Computed values

Q: What does r²SCAN+rVV10 give for tetragonal CdBeTe2 (P-4m2, tetragonal)?
A: The 11 component of the elastic stiffness tensor in Voigt notation is 83.9 GPa, the 12 component of the elastic stiffness tensor in Voigt notation is 23.3 GPa, the 13 component of the elastic stiffness tensor in Voigt notation is 40.8 GPa, the 33 component of the elastic stiffness tensor in Voigt notation is 79.0 GPa, the 44 component of the elastic stiffness tensor in Voigt notation is 27.8 GPa and the 66 component of the elastic stiffness tensor in Voigt notation is 14.6 GPa.

Q: What does r²SCAN give for MgPd6Pt2 (P42/mnm)?
A: The ħω_p is 4.48 eV, the RMS Fermi velocity is 3.18 ×10⁵ m/s, the ρλ is 9.55 ×10⁻¹⁶ Ω m², the minimum unscreened plasma frequency is 4.34 eV, the highest plasma frequency ω_p in any direction is 4.55 eV and the resistivity–mean free path product along the best axis is 9.09 ×10⁻¹⁶ Ω m².

Q: What does r²SCAN+rVV10 give for a Mo3Ga(100)/Bi2Se3O10(100) stack?
A: The minimum atom–atom distance between film and substrate is 1.82 Å and the interfacial dipole is -1.85 eV.

Q: What does r²SCAN give for monoclinic CuGaW2O8 (C2/c, monoclinic)?
A: The hull distance is 20 meV/atom, the cohesive energy (E_coh) is 5.81 eV per atom, the theoretical density is 8.12 g/cc and the formation energy E_f calculated with spin–orbit coupling (SOC) is -2.016 eV per atom.

Task: estimate the GGA-PBEsol result for triclinic Cs2Hg3Ti2S8 (P-1, triclinic).
Answer: static relative permittivity 14.6

Q: What does r²SCAN give for hexagonal LaPt6B2 (P6/mmm, hexagonal)?
A: The absorption cross section per unit volume of a small sphere in water from 400 to 700 nm is 16 μm²/μm³ and the absorption cross section per unit volume of a small sphere in water from 700 to 1350 nm is 7.6 μm²/μm³.

Q: What does r²SCAN give for natrotantite (Na2Ta4O11)?
A: The average on-site harmonic force constant for sodium is 30 N/m, the average on-site harmonic force constant for tantalum is 487 N/m and the average on-site harmonic force constant for oxygen is 242 N/m.

Q: What does HSE06 give for GaTiTaO6 (P42nm)?
A: The ΔH_f is -2.73 eV per atom.

Task: estimate the r²SCAN+rVV10 with HSE06 band edges result for a N dopant on a Se site in orthorhombic diyttrium triselenide (Fddd, orthorhombic) (Wyck. 32h, x/a = 0.12, y/b = 0.37, z/c = 0.21, allowed chemical potentials that minimize the defect's E_f) (remark: further charges may be stable).
Answer: formation energy at the VBM for charge state +1 2.69 eV, formation energy at the VBM for charge state 0 2.54 eV and formation energy at the VBM for charge state -1 2.59 eV

Task: estimate the r²SCAN result for Y2O (P63mc).
Answer: theoretical density 5.216 g/cc, average nearest-neighbor distance 2.423 Å, unit-cell edge length a 3.529 Å, c 11.44 Å and mean Y-site bond distance (CN = 3) 2.425 Å

Task: estimate the r²SCAN result for a P dopant on a Si site adjacent to a P dopant on a Si site in zinc-blende SiGe (compositionally ordered alloy) (remark: P_Si–P_Si(+2) can rearrange into a lower defect; P_Si–P_Si can rearrange into a lower defect).
Answer: lowest obtained energy ΔE_min at 5.55 Å defect spacing and charge +2, measured from the closest-pair configuration -0.08 eV

Task: estimate the r²SCAN+rVV10 result for a (11-20)-oriented hexagonal K2TaNbTe4 surface (P-6m2, hexagonal).
Answer: γ_surf 0.49 J/m^2

Q: What does r²SCAN+rVV10 give for rhombohedral MnPt3O8 (R-3m, rhombohedral) (for T = 600 K)?
A: The median phonon group velocity (heat-carrying modes, minimum-κ direction) is 1.2 km s⁻¹ and the τ_median of heat carriers along the axis of smallest κ is 27 ps.

Q: What does r²SCAN give for antiperovskite Y3InC?
A: The 11 component of the elastic stiffness tensor in Voigt notation is 183 GPa, the 12 component of the elastic stiffness tensor in Voigt notation is 33.3 GPa and the 44 component of the elastic stiffness tensor in Voigt notation is 67.1 GPa.

Task: estimate the r²SCAN result for tetragonal SrY2Sn9 (P4/mmm, tetragonal).
Answer: 11 component of the elastic stiffness tensor in Voigt notation 72.2 GPa, 12 component of the elastic stiffness tensor in Voigt notation 47.5 GPa, 13 component of the elastic stiffness tensor in Voigt notation 46.6 GPa, 33 component of the elastic stiffness tensor in Voigt notation 77.8 GPa, 44 component of the elastic stiffness tensor in Voigt notation 31.4 GPa and 66 component of the elastic stiffness tensor in Voigt notation 25.7 GPa

Q: What does GGA-PBEsol give for GaSbO4 (P21/c) (remark: doubtful)?
A: The static relative permittivity is 13.9.

Q: What does HSE06 give for tetragonal DyZnAsO (P4/nmm, tetragonal) (remark: 4f levels left out)?
A: The calculated smallest direct gap is 1.76 eV and the calculated E_gap with SO coupling is 1.65 eV.

Q: What does HSE06 give for H at an interstitial site adjacent to a Si dopant on an Al site in α-aluminum(III) oxide (R-3c, rhombohedral) (remark: Si_Al–H_i(-2) has rearranged away from the named sites; shallow levels aren't counted)?
A: The lowest charge at which the defect is stable is -2 e.

Q: What does PET-MAD-S 1.6 (machine-learned potential) give for HfZrNi4B4 (Cmmm) (+3.6% shear strain between [001] and [010])?
A: The strain energy E_s is 6.338 meV/atom and the τ_shear is 5.604 GPa.

Task: estimate the r²SCAN with spin–orbit coupling result for n-type carriers in orthorhombic K2CuP (Cmcm, orthorhombic).
Answer: Seebeck coefficient S at T = 300 K and doping concentration 1e+18 cm⁻³ -403 uV/K, Seebeck coefficient S at T = 300 K and doping concentration 1e+19 cm⁻³ -213 uV/K, Seebeck coefficient S at T = 300 K and doping concentration 1e+20 cm⁻³ -72 uV/K and Seebeck coefficient S at T = 300 K and doping concentration 1e+21 cm⁻³ -31 uV/K

Q: What does r²SCAN give for TiVMo3 (Cmcm)?
A: The Fermi-level DOS projected onto Ti 3d orbitals (per eV per Ti atom) is 1.18, the Fermi-level DOS projected onto V 3d orbitals (per eV per V atom) is 0.69 and the Fermi-level DOS projected onto Mo 4d orbitals (per eV per Mo atom) is 0.63.

Q: What does HSE06 give for monoclinic C3H4N4O (P2_1/c, monoclinic)?
A: The calculated energy band gap is 5.24 eV.

Task: estimate the r²SCAN result for tetragonal niobium diantimonide (I4/mcm, tetragonal).
Answer: volume per atom 22.2 Å³/atom
As measured, NbSb2 (C2/m) has a volume of 22.35 Å³/atom (diffraction).

Task: estimate the HSE06 result for orthorhombic YAgPuS4 (Imma, orthorhombic).
Answer: calculated smallest direct gap 1.57 eV

Task: estimate the r²SCAN+rVV10 result for Rh2SbTe2 (P63/mmc).
Answer: DOS at the Fermi level (SOC included) 0.38 per eV per atom

Task: estimate the r²SCAN result for hexagonal Hf3Ni2AuZn3 (P-62m, hexagonal).
Answer: 5d-projected electron count per Hf site in the occupied bands 3.4, centroid of the occupied Hf 5d PDOS (E_F = 0) -2.38 eV, 3d-projected electron count per Ni site in the occupied bands 8.8, centroid of the occupied Ni 3d PDOS (E_F = 0) -2.33 eV, 5d-projected electron count per Au site in the occupied bands 9.6 and centroid of the occupied Au 5d PDOS (E_F = 0) -5.59 eV

Task: estimate the r²SCAN+rVV10 result for a-S0.81Sb0.19.
Answer: density (d) 2.985 g/cc and bond length (mean) 2.300 Å

Q: What does r²SCAN give for monoclinic Ba2PtAuZn (P2_1/m, monoclinic)?
A: The 5p-projected electron count per Ba site in the occupied bands is 6.0, the centroid of the occupied Ba 5p PDOS (E_F = 0) is -14.00 eV, the 5d-projected electron count per Pt site in the occupied bands is 9.5, the centroid of the occupied Pt 5d PDOS (E_F = 0) is -2.82 eV, the 5d-projected electron count per Au site in the occupied bands is 9.8 and the centroid of the occupied Au 5d PDOS (E_F = 0) is -4.57 eV.

Q: What does r²SCAN with spin–orbit coupling give for SnO2 (I4/m)?
A: The valence-band spin splitting is 0.00 meV, the valence-band spin-splitting constant is 0.00 eV Å, the SOC-induced conduction-band spin splitting is 0.00 meV and the k-linear conduction-band spin-splitting coefficient is 0.00 eV Å.

Q: What does r²SCAN+rVV10 give for In2CdF4 (I4/mmm)?
A: The unit-cell edge length a is 3.839 Å, the c is 15.36 Å, the theoretical density is 6.134 g/cc, the average nearest-neighbor distance is 2.356 Å, the shortest bond length from In to its first coordination sphere is 2.388 Å and the maximum first-shell bond length around indium is 2.388 Å.

Task: estimate the r²SCAN result for monoclinic KAu(SO4)2 (C2/c, monoclinic).
Answer: hull distance 0.0 meV/atom, cohesive energy (E_coh) 4.07 eV per atom, theoretical density 4.22 g/cc and formation energy E_f calculated with spin–orbit coupling (SOC) -1.333 eV per atom

Q: What does r²SCAN+rVV10 give for rhombohedral InTi3Se6 (R-3, rhombohedral)?
A: The ħω_p is 2.16 eV, the RMS Fermi velocity is 3.35 ×10⁵ m/s, the ρλ is 36.8 ×10⁻¹⁶ Ω m², the minimum unscreened plasma frequency is 0.81 eV, the highest plasma frequency ω_p in any direction is 2.59 eV and the resistivity–mean free path product along the best axis is 25.9 ×10⁻¹⁶ Ω m².